DFT results

Calculations on orthorhombic Zr2Ir2Zn (space group Immm) with DFT (r2SCAN) yield a stiffness matrix element C44 of 21.5 GPa, a stiffness matrix element C55 of 30.0 GPa and a stiffness matrix element C66 of 51.8 GPa.
With r2SCAN with HSE06 band edges, we obtain for an Al-on-Si substitution (Al_Si) in monoclinic Na2CaZrSi2O7F2 (space group P21/c) (site 4e at 0.35 0.62 0.83, in the growth that favours it most) (remark: further charges may be stable) an E_form at the VBM (q = 0) of 1.73 eV and an E_form at the VBM (q = -1) of 3.54 eV.
With DFT (r2SCAN), we obtain for monoclinic BaMnSi2S6 (space group C2/c) a stiffness matrix element C11 of 87.9 GPa, a stiffness matrix element C12 of 32.1 GPa, a stiffness matrix element C13 of 29.6 GPa, a stiffness matrix element C22 of 76.2 GPa, a stiffness matrix element C23 of 33.3 GPa and a stiffness matrix element C33 of 95.9 GPa.
Calculations on chalcopyrite CdGeAs2 (space group I-42d) (-3.6% biaxial strain in the (100) plane, other dimensions held) with B3LYP yield a computed energy band gap of 1.05 eV. Experimentally, unstrained CdGeAs2 (I-42d) has a band gap of 0.57 eV.